{"formula": "CaIrO3-type magnesium metagermanate", "case": "-1% biaxial strain in the (100) plane", "measured": "unstrained MgGeO3 (C2/c): volume 10.88 Å³/atom (293 K, diffraction)", "xc": "PBEsol", "volume [Å³ per atom]": 9.0}
{"formula": "Ti4MnFe", "sg": "P4/mmm", "xc": "r2SCAN", "permittivity at 633 nm (ε1)": 7.8, "permittivity at 633 nm (ε2)": 26}
{"formula": "manganese iron cyclotetraphosphate (MnFeP4O12)", "sg": "C2/c", "xc": "r2SCAN+U", "mean Bader basin volume (Mn) [Å³]": 10.0, "mean Bader basin volume (Fe) [Å³]": 9.4, "mean Bader basin volume (P) [Å³]": 2.8, "mean Bader basin volume (O) [Å³]": 15.8}
{"formula": "Cu2Au2Sb", "sg": "P4/mbm", "case": "121Sb Mössbauer spectroscopy", "xc": "r2SCAN", "isomer shift against InSb (Sb) [mm/s]": -2.97, "quadrupole coupling (Sb) [mm/s]": -4.85, "field gradient Vzz (Sb) [×10²¹ V/m²]": 11.1, "field gradient's asymmetry (Sb)": 0.00}
{"formula": "Zr5Ti3Tc", "sg": "R3", "case": "spin-orbit: if heavy", "xc": "r2SCAN with the coupling to phonons", "Sommerfeld coefficient γ in r2SCAN, with any correction for spin-orbit coupling [mJ/(mol K²)]": 47.89}
{"formula": "Bi4Se3", "sg": "R-3m", "xc": "PET-OMat-S+D3(BJ) (machine-learned potential)", "volume [Å³ per atom]": 30.1}
{"formula": "BaAu2GeTe4", "sg": "I222", "xc": "r2SCAN + SOC", "remark": "The undoped crystal's own electrons and holes change the coefficient by 10 μV/K or more up to 10¹⁹ per cm³ at 300 K, up to 10²⁰ at 600 K and up to 10²⁰ at 900 K, and the second set's often at heavier doping and lower temperature too. Those values hang on the overlap, and on giving electrons and holes the same relaxation time. r2SCAN can close a real gap. HSE06 gives these bands a gap of 0.11 eV", "undoped conductivity over relaxation time (c, 300 K) [×10¹⁸ per Ω m s]": 2.7, "undoped conductivity over relaxation time (c, 600 K) [×10¹⁸ per Ω m s]": 5.0, "undoped conductivity over relaxation time (c, 900 K) [×10¹⁸ per Ω m s]": 7.3}
{"formula": "Al7As5Sb2", "sg": "I-4m2", "xc": "HSE06", "computed widest gap near the Fermi level [eV]": 1.643, "computed gap between filled and empty levels [eV]": 1.643}
{"formula": "La2Mg3Cu9", "sg": "C222", "xc": "r2SCAN", "nearest neighbours (Cu–Cu) [Å]": 2.44, "nearest neighbours (Mg–Cu) [Å]": 2.65, "nearest neighbours (Mg–Mg) [Å]": 2.65, "nearest neighbours (La–Cu) [Å]": 2.88}
{"formula": "ordered In0.4Ga0.2Al0.4As", "sg": "Imm2", "xc": "PET-OMAD-S (machine-learned potential)", "elastic Debye temperature [K]": 280.8}
{"formula": "K3(CO3)F", "sg": "R-3c", "case": "Ho_K, in the growth that favours it most", "xc": "r2SCAN with HSE06 band edges", "formation energy with Fermi level at valence band top (charge +2) [eV]": -3.83, "formation energy with Fermi level at valence band top (charge 0) [eV]": 4.43}
{"formula": "beta-mercury(II) iodate", "xc": "HSE06", "electronic permittivity": 4.15, "refractive index": 2.04, "birefringence": 0.093, "reflectance below the gap": 0.117, "electronic polarisability [Å³ per formula unit]": 17.0}
{"formula": "ordered Hf0.75Ti0.25As", "sg": "P3m1", "xc": "PBEsol", "bulk modulus [GPa]": 134}
{"formula": "K4Cr2O7", "sg": "C2", "xc": "r2SCAN+U", "formation energy [eV per atom]": -2.01}
{"formula": "TiVB4", "sg": "P6/mmm", "xc": "r2SCAN", "density [g/cm³]": 4.84, "energy above competing phases [meV/atom]": 4, "cohesive energy [eV/atom]": 6.61, "states at Fermi level [per eV per atom]": 0.31}
{"formula": "1T-HfTe2", "sg": "P-3m1", "xc": "r2SCAN+D4", "formation energy [eV per atom]": -0.99}
{"formula": "Nb6WPd", "sg": "I4/mmm", "xc": "HISS", "computed band gap [eV]": 0.00}
{"formula": "BaTa6O16", "sg": "Amm2", "case": "V_O, site 2a at 0 0 0.19", "xc": "DD-RSH-CAM", "remark": "further charges may be stable; By its imaginary polar vibration the perfect crystal would distort at 0 K, and these numbers are for the undistorted form", "transition level above valence band (+2/+1) [eV]": 4.27, "transition level below conduction band (+2/+1) [eV]": 0.49}
{"formula": "K2Li2HfS4", "sg": "C2/m", "xc": "r2SCAN", "mean Bader basin volume (K) [Å³]": 21.0, "mean Bader basin volume (Li) [Å³]": 3.3, "mean Bader basin volume (Hf) [Å³]": 12.6, "mean Bader basin volume (S) [Å³]": 32.7}
{"formula": "SrLa4Se5", "sg": "I4/mmm", "xc": "r2SCAN+rVV10", "states at the Fermi level [per eV per atom]": 0.52}
{"formula": "Cu2ZnSi0.5Ge0.5S4", "sg": "Pmn2_1", "case": "random-alloy phase", "xc": "HSE06", "computed band gap [eV]": 2.09}
{"formula": "Sr3Ir3Ga8", "sg": "Immm", "xc": "r2SCAN", "reflectance (450 nm) [%]": 50, "reflectance (550 nm) [%]": 49, "reflectance (633 nm) [%]": 51, "reflectance (650 nm) [%]": 52}
{"formula": "Fe2CoIr3", "sg": "Cmmm", "xc": "HSE06", "computed band gap [eV]": 0.00}
{"formula": "manganese thiochromite (MnCr2S4)", "sg": "C2/m", "xc": "r2SCAN", "elastic constant (C46) [GPa]": -12.4}